First-principles data

monoclinic lanthanum niobate, P = 12 GPa | DFT (PBEsol) | computed smallest direct gap: 3.721 eV [experiment: LaNbO4 (C2/c): optical gap 4.35 eV (from a fit that allows for excitons, at an unstated temperature, by diffuse reflectance, on a powder)]
barium carbonate (space group R3m, rhombohedral), uniaxially strained by +4.5% along [0001], zero transverse strain | HSE06@PBE | computed smallest direct gap: 6.411 eV
Na3Cl2Br (space group Immm, orthorhombic) | SCAN | computed smallest direct gap: 5.132 eV
Na2H2SbCl (space group Pm), at 2 GPa | HSE06@PBE | computed smallest direct gap: 1.571 eV
GaBNSb (space group P3m1), (11-20) surface, 3.4 Å film | DFT (PBE) | computed smallest direct gap: 1.510 eV
GeSi2N4 (space group Pm, monoclinic), uniaxial [010] strain of -1% | HSE06+D3(BJ) | computed smallest direct gap: 5.521 eV
zinc-blende GaN (space group F-43m) | HSE06@PBE | computed smallest direct gap: 3.024 eV [experiment: band gap 3.3 eV (zincblende, 0 K, direct)]
ordered GeS0.5Te0.5 (space group R3m, rhombohedral), under biaxial strain of +1% in the (0001) plane | rev-vdW-DF2 | computed smallest direct gap: 0.593 eV
cubic cesium tin tribromide (space group Pm-3m, cubic), under biaxial strain of +2.4% in the (001) plane, other dimensions fixed | r2SCAN meta-GGA | computed smallest direct gap: 0.720 eV
ceria (CeO2) (space group Fm-3m), at 5 GPa | DFT (PBEsol) | computed smallest direct gap: 2.125 eV [experiment: CeO2 (cubic fluorite, Fm-3m) at ambient pressure: smallest direct gap 3.27 eV (powder, UV-vis absorption)]
ScAuC (space group P6_3mc, hexagonal) | DFT (PBEsol) | computed smallest direct gap: 0.490 eV
AlBP2 (space group P-4m2, tetragonal) | DFT (PBEsol) | computed smallest direct gap: 0.588 eV
diamond (carbon), uniaxial [001] strain of -0.8% | GW (G0W0 from PBE) | computed smallest direct gap: 7.230 eV [experiment: unstrained C (diamond, Fd-3m): smallest direct gap 7.12 eV (onset of direct absorption, natural diamond, optical absorption)]
beta-beryllia | GW (G0W0 from PBEsol) | computed smallest direct gap: 9.986 eV [experiment: BeO (wurtzite, P63mc): band gap 10.6 eV]
B2NAs (space group P-4m2) | B3LYP | computed smallest direct gap: 1.577 eV
ordered In0.5Ga0.5S (space group R3m, rhombohedral), isolated sheet, 1-layer | PBE0@PBE | computed smallest direct gap: 3.686 eV
B2PSb (space group R3m, rhombohedral), under biaxial strain of +1% in the (0001) plane | HSE06@PBE | computed smallest direct gap: 2.137 eV
ScAlNAs (space group P3m1) | HSE06 hybrid DFT | computed smallest direct gap: 2.377 eV
rock-salt ZnO (space group Fm-3m), at 12 GPa | DFT-LDA | computed smallest direct gap: 3.150 eV [experiment: ZnO (adamantine, P63mc) at ambient pressure: band gap 3.3 eV (300 K)]
Be3ZnO4 (space group Amm2) | HSE06@PBE | computed smallest direct gap: 5.463 eV
ordered In0.5Ga0.5N (space group P-4m2, tetragonal), uniaxial [001] strain of +2.4% | HSE06@PBE | computed smallest direct gap: 1.289 eV [experiment: In0.5Ga0.5N (alloy, wurtzite, P63mc): band gap 1.75 eV (film, 295 K, optical absorption)]
magnesia (space group Fm-3m, cubic), under biaxial strain of +1% in the (110) plane | PBE0@PBE | computed smallest direct gap: 6.980 eV [experiment: unstrained MgO (Fm-3m): band gap 7.8 eV]
GeYSbSe4, isolated sheet, lattice fixed to that of GeBiSbSe4 | DFT (PBE) | computed smallest direct gap: 1.374 eV
TlLi2Sb (space group Fm-3m, cubic) | DFT-LDA (remark: doubtful: the gap is so narrow that the bands may be crossed or inverted) | computed smallest direct gap: 0.134 eV
Mg3Zn5S8 (space group Pm), +1% biaxial strain in the (100) plane | r2SCAN meta-GGA | computed smallest direct gap: 2.893 eV
TiPtSn (space group F-43m, cubic), lattice fixed to that of TiPtGe | HSE06 hybrid DFT | computed smallest direct gap: 2.593 eV
wurtzite germanium carbide | GW (G0W0 from PBEsol) | computed smallest direct gap: 3.849 eV
hexagonal zinc(II) sulfide | HSE03 | computed smallest direct gap: 3.323 eV [experiment: band gap 3.91 eV (2H, 2 K, gap at Gamma)]
diamond cubic silicon, P = 8 GPa | GW (G0W0 from PBE) | computed smallest direct gap: 3.225 eV [experiment: Si (Fd-3m) at ambient pressure: smallest direct gap 3.38 eV (298 K, approximate, transition at zone centre, electromodulation reflectance)]
antifluorite Li2Se (space group Fm-3m), +0.8% uniaxial strain along [001] | GW (G0W0 from PBE) | computed smallest direct gap: 5.072 eV
AlScIn2N4 (space group R-3m) | DFT (PBEsol) | computed smallest direct gap: 1.764 eV
antifluorite disodium oxide | GW (G0W0 from PBE) | computed smallest direct gap: 3.764 eV